Calculated properties

When Ca4AsCl5 in C2/m is calculated with DFT-r2SCAN, the bulk elastic modulus is 24 GPa.
When electrons in Hg3Se2S in Cc is calculated with r²SCAN+SOC (remark: The undoped crystal's own electrons and holes change the coefficient by 10 μV/K or more up to 10¹⁸ per cm³ at 300 K, up to 10¹⁹ at 600 K and up to 10¹⁹ at 900 K, and the second set's often at heavier doping and lower temperature too. Those values hang on the gap, and on giving electrons and holes the same relaxation time. r2SCAN can close a real gap. HSE06 gives these bands no gap), the S (600 K, doping 1e+18 cm⁻³) is -47 μV K⁻¹, the S (600 K, doping 1e+19 cm⁻³) is -74 μV K⁻¹ and the S (600 K, doping 1e+20 cm⁻³) is -45 μV K⁻¹.
When Au<sub>3</sub>CuLa<sub>2</sub>Si<sub>4</sub> in P-4m2 is calculated with DFT-r2SCAN, the DOS at the Fermi level (SOC included) is 0.35 per eV per atom.
When Ir<sub>2</sub>PdSc<sub>4</sub>Zn in R-3m is calculated with DFT-r2SCAN, the elastic modulus c<sub>11</sub> is 212 GPa, the elastic modulus c<sub>12</sub> is 106 GPa, the elastic modulus c<sub>13</sub> is 96.3 GPa, the elastic modulus c<sub>33</sub> is 222 GPa, the elastic modulus c<sub>44</sub> is 44.6 GPa and the elastic modulus c<sub>14</sub> is -12.8 GPa.
We ran SCAN+rVV10 on STaTe<sub>3</sub>Zr in P3m1 ((0001)-plane biaxial strain: +3%) and found that its theoretical band gap E<sub>g</sub> is 0.00 eV.
When As<sub>4</sub>SiTe<sub>7</sub> in P-3m1 is calculated with r²SCAN+rVV10, the average Si Bader charge is 0.44 e, the average As Bader charge is 0.18 e and the average Te Bader charge is -0.17 e.
We ran GW (G₀W₀@PBE) on GeSi<sub>7</sub> in Pmma and found that its theoretical widest DOS gap near the Fermi level E<sub>F</sub> is 0.938 eV and its theoretical E<sub>LUMO</sub> − E<sub>HOMO</sub> is 0.938 eV.
When F<sub>2</sub>STh in Pmmn is calculated with r²SCAN shifted to the HSE06 gap, the refractive index in the long-wavelength limit is 2.17, the optical dielectric constant is 4.72, the index of refraction n for 589 nm light is 2.25, the zero-frequency electronic birefringence Δn(0) is 0.171, the refractive-index anisotropy at 589 nm is 0.207 and the Abbe value is 22.
We ran DFT-HSE06 on Hg<sub>3</sub>S<sub>4</sub>Zn in Amm2 (Imm2 ordering) and found that its volume is 24.4 Å³/atom.
We ran DFT-PBEsol on F<sub>6</sub>LiOs in P312 and found that its C<sub>44</sub> is 14.15 GPa, its Hill-averaged Poisson ratio is 0.256, its polycrystalline longitudinal sound velocity is 3.039 km s⁻¹, its v<sub>t</sub> (polycrystal) is 1.740 km s⁻¹ and its elastic Debye temperature θ<sub>D</sub> is 249.1 K.
When the random-alloy phase of CdGe(As<sub>1−x</sub>P<sub>x</sub>)<sub>2</sub> (x = 0.625) in I-42d is calculated with r²SCAN+rVV10, the enthalpy of formation is -0.14 eV/atom.
We ran DFT-r2SCAN on AlHLiO<sub>5</sub>P in P-1 (evaluated at temperature T = 300 K) and found that its κ<sub>L</sub> ∥ a (within one 100 nm grain) is 6.7 W m-1 K-1, its b-axis lattice thermal conductivity of a single 100 nm grain is 8.2 W m-1 K-1 and its κ<sub>L</sub> along c in a single 100 nm grain is 6.0 W m-1 K-1.
When Au<sub>2</sub>CaO<sub>4</sub> in I4<sub>1</sub>/a is calculated with r²SCANh, the ε<sub>s</sub> is 9.9.
When CoKSe<sub>2</sub> in R3m is calculated with BLYP, the theoretical band gap E<sub>g</sub> is 0.55 eV.
When Cl<sub>6</sub>Cs<sub>2</sub>Th in Fm-3m is calculated with DFT-HSE06, the theoretical lowest direct bandgap is 6.621 eV.
When interstitial Sn diffusion in ordered zincblende GeSi (q=+2) is calculated with DFT-r2SCAN (remark: In r2SCAN, at the highest saddle, a mostly empty level lies below the host's valence edge, so the defect may not quite hold this charge there; At the highest saddle the closed shell isn't the lowest electronic state), the migration energy for three-dimensional diffusion is 1.63 eV.
We ran TASK on Cd<sub>3</sub>S<sub>3</sub>SeZn in Pm and found that its hole conductivity effective mass (directional harmonic mean) is 0.517 m0.
When Hf6CN5 in C2/m is calculated with DFT-r2SCAN, the shear modulus μ is 177 GPa and the Young's modulus (Y) is 436 GPa.
When elpasolite Br<sub>6</sub>CeCs<sub>2</sub>Li is calculated with r²SCAN+U, the magnetic moment at the Ce site is 1.00 Bohr magnetons.
When AlAu<sub>3</sub>Ga<sub>2</sub> (001) in Pmmn (10.5-Å-thick slab) is calculated with DFT-HSE06, the workfunction is 4.06 eV.
We ran DFT-r2SCAN on HgBeSe2 in I-42d (remark: without LO-TO splitting) and found that its highest Γ-point phonon frequency is 483 1/cm.
We ran DFT-r2SCAN on Cu<sub>3</sub>S<sub>8</sub>Sn<sub>3</sub> in R-3m and found that its Cu–S nearest-neighbor distance is 2.28 Å and its Sn–S nearest-neighbor distance is 2.56 Å.
We ran DFT-r2SCAN on Ce2NpHfN4 in P2/m and found that its volume is 14.5 Å³/atom.
When Ca<sub>2</sub>FeH<sub>6</sub> in Fm-3m is calculated with DFT-r2SCAN, the distance to the convex hull is 0.0 meV per atom, the crystal binding energy relative to isolated atoms is 3.14 eV/atom and the D<sub>calc</sub> is 2.77 g cm⁻³.
We ran AM05 on InNi<sub>3</sub> in Pm-3m and found that its net spin moment is 0.18 Bohr magnetons per atom.
We ran DFT-r2SCAN on Ba<sub>2</sub>F<sub>5</sub>O<sub>2</sub>V in P-1 and found that its average Ba Bader charge is 1.73 e, its average V Bader charge is 2.36 e, its average O Bader charge is -0.94 e and its average F Bader charge is -0.79 e.
We ran r²SCAN+rVV10 on CuS<sub>2</sub>Sb in Pnma (remark: has imaginary modes; without LO-TO splitting) and found that its highest Γ-point phonon frequency is 341 1/cm. In the lab, CuS2Sb (orthorhombic chalcostibite, Pnma) shows a highest zone-centre phonon of 332 cm⁻¹ (film, Raman spectroscopy).
We ran r²SCAN with HSE06 band edges on Eu on Sn's site in Be2SnSiAs4 in I-4 and found that its E(+1/0) - E<sub>VBM</sub> is 0.11 eV, its E<sub>CBM</sub> - E(+1/0) is 1.21 eV, its E(0/-1) - E<sub>VBM</sub> is 0.43 eV, its E<sub>CBM</sub> - E(0/-1) is 0.89 eV, its E(-1/-2) - E<sub>VBM</sub> is 1.04 eV and its E<sub>CBM</sub> - E(-1/-2) is 0.28 eV.
We ran r²SCAN+rVV10 on La<sub>6</sub>P<sub>2</sub>SiTe<sub>3</sub> in C2/m and found that its La–P nearest-neighbor distance is 2.99 Å, its La–Si nearest-neighbor distance is 3.03 Å and its La–Te nearest-neighbor distance is 3.27 Å.
We ran DFT-r2SCAN on C<sub>3</sub>P<sub>3</sub>Ta<sub>2</sub>Ti<sub>4</sub> in C2/c and found that its Ti 3d orbital occupancy per atom is 2.9, its titanium 3d band centre (filled states only, Fermi level at zero) is -2.78 eV, its Ta 5d orbital occupancy per atom is 3.9, its C 2p orbital occupancy per atom is 3.4, its carbon 2p band centre (filled states only, Fermi level at zero) is -3.79 eV and its P 3p orbital occupancy per atom is 3.8.
When Hf<sub>2</sub>Si (103) in I4/mcm is calculated with r²SCAN+rVV10, the surface energy σ is 2.75 J m⁻².
When Pt3AuBi8 in R-3 is calculated with r²SCAN+rVV10, the unscreened plasma energy of the conduction electrons is 3.80 eV, the lowest plasmon energy ħω_pl is 14.19 eV, the LSPR quality factor −ε′/ε″ (λ = 633 nm) is 0.10, the solar absorptance α<sub>s</sub> (opaque) is 35 %, the daylight transmittance of a 10 nm film is 13 % and the hyperbolic bandwidth is 0.00 eV.